DFT results

Task: estimate the r2SCAN meta-GGA result for the (0001) face of LiB₃N (P-3m1, No. 164).
Answer: surface IP 2.7 eV

Experiment gives ZnN4H8Cl2 (C2/m) a volume of 9.44 Å³/atom (diffraction).
Task: estimate the HSE06 hybrid DFT result for ZnN₄H₈Cl₂ (C2/m, No. 12).
Answer: volume 10 Å³ per atom

Q: What does r2SCAN meta-GGA give for BaY2Mg9 (R-3m)?
A: The volume is 28 Å³ per atom.

Q: What does r²SCAN+rVV10 give for In₂Tl₃KBr₆ (C2/m, No. 12)?
A: The unsigned quadrupole coupling constant (QCC) of In is 5.04 MHz and the highest nuclear quadrupole resonance frequency of indium is 0.781 MHz.

Q: What does r2SCAN meta-GGA give for Ni₃Hf₂Si₄ (Cmce, No. 64)?
A: The ρλ figure of merit along the worst transport axis is 38.3 ×10⁻¹⁶ Ω m².

Q: What does rVV10 give for a sheet of ZrPtSSe3 (Cm) (1 layer) (remark: doubtful)?
A: The conduction band minimum below the vacuum level is 5.0 eV.

Task: estimate the EV93 result for Al₂Zn₃S₅Se (R3, No. 146).
Answer: hole eff. mass (directional harmonic avg.) 1.353 m0

Q: What does r2SCAN meta-GGA give for beta-cristobalite SiO₂ (I-42d, No. 122) (+1.5% shear strain between [110] and [001])?
A: The lowest zone-centre optic mode frequency (negative when imaginary) is 136.8 cm-1.

Q: What does r2SCAN meta-GGA give for Al₃V₄Ti₂C₃ (C2/c, No. 15)?
A: The 3d orbital population per Ti atom (occupied states) is 2.9, the occupied Ti 3d band center relative to the Fermi level is -2.48 eV, the 3d orbital population per V atom (occupied states) is 3.9, the occupied V 3d band center relative to the Fermi level is -2.50 eV, the 3p orbital population per Al atom (occupied states) is 2.4 and the occupied Al 3p band center relative to the Fermi level is -3.19 eV.

Q: What does r2SCAN meta-GGA give for Al₂PdYb (Cmcm, No. 63)?
A: The average Bader charge of Yb is 1.35 e, the average Bader charge of Pd is -2.95 e and the average Bader charge of Al is 0.80 e.

Task: estimate the r2SCAN meta-GGA result for Pt₃RuY₄ (P4/mmm, No. 123).
Answer: nearest-neighbour bond length d(Y–Ru) 2.95 angstrom and nearest-neighbour bond length d(Y–Pt) 3.00 angstrom

Q: What does AM05 give for NiPtBa₂O₆ (Fm-3m, No. 225)?
A: The density of states within about 0.2 eV of the Fermi energy is 0.791 states/eV per atom, the spin polarisation in the vicinity of the Fermi level is -72.49 % and the maximum site-projected spin moment is 1.585 μ_B.

Q: What does HSE06 hybrid DFT give for HoNaP₄O₁₂ (P2₁/c, No. 14) (remark: 4f levels left out)?
A: The computed VBM–CBM gap is 7.7 eV.

Q: What does r²SCAN shifted to the HSE06 gap give for Rb₂FrF₃ (Immm, No. 71)?
A: The n (E ∥ a, λ = 589 nm) is 1.51, the refractive index along the b axis at 589 nm is 1.51 and the refractive index at 589 nm for light polarized along c is 1.50.

Q: What does r2SCAN meta-GGA give for GaRhF6 (R-3)?
A: The magnetic moment is 0.0 μB per atom.

Task: estimate the r²SCAN+U result for Co₂ZnSbO₆ (P1, No. 1).
Answer: C11 291 GPa, C12 149 GPa, C13 107 GPa, C22 293 GPa, C23 106 GPa and C33 237 GPa

Task: estimate the r²SCAN+rVV10 result for ErW(CN)8·4H2O (P4/nmm).
Answer: electric field gradient Vzz at H 3.52 ×10²¹ V/m², H quadrupolar asymmetry parameter ηQ 0.14, unsigned quadrupole coupling constant (QCC) of H 0.243 MHz and highest nuclear quadrupole resonance frequency of hydrogen 0.191 MHz

Q: What does r2SCAN meta-GGA give for sanbornite (BaSi₂O₅)?
A: The C11 is 100 GPa, the C12 is 16.7 GPa, the C13 is 26.6 GPa, the C22 is 56.7 GPa, the C23 is 23.5 GPa and the C33 is 63.1 GPa.

Q: What does r²SCAN+rVV10 give for K3LiZr2Te6 (C2/m)?
A: The electric field gradient Vzz at Li is -0.012 ×10²¹ V/m², the Li quadrupolar asymmetry parameter ηQ is 0.40, the unsigned quadrupole coupling constant (QCC) of Li is 0.011 MHz, the highest nuclear quadrupole resonance frequency of lithium is 0.006 MHz, the electric field gradient Vzz at Zr is -0.76 ×10²¹ V/m² and the Zr quadrupolar asymmetry parameter ηQ is 0.13.

Q: What does r2SCAN meta-GGA give for TaLu₃O₇ (C222₁, No. 20)?
A: The most intense Raman peak is 813 cm-1, the percent area of the most intense Raman band is 28, the scattering efficiency of the strongest Raman line is 170 ×10⁻⁹ per cm per sr, the total Raman efficiency S_tot is 590 ×10⁻⁹ per cm per sr and the average electronic dielectric constant is 4.28.

Q: What does r2SCAN meta-GGA give for Ru₃Ta₂Sc (P4/mmm, No. 123)?
A: The L* value is 77, the CIELAB a* is -1, the color parameter b* is -1 and the chroma (C*ab) is 1.

Q: What does r2SCAN meta-GGA give for Rh₃Mg₄ (I4/mmm, No. 139)?
A: The R at λ = 450 nm is 49 %, the R at λ = 550 nm is 54 %, the R at λ = 633 nm is 57 % and the R at λ = 650 nm is 58 %.

Q: What does r2SCAN meta-GGA give for Pt9Zn2Sb (P4/mmm)?
A: The L* value is 85, the CIELAB a* is -1, the color parameter b* is 5 and the chroma (C*ab) is 5.

Q: What does r²SCAN with HSE06 band edges give for TiAl2 on 6H-SiC(000-1) (remark: this method failed its lab check)?
A: The n-type SBH is 1.51 eV and the p-type SBH is 1.40 eV.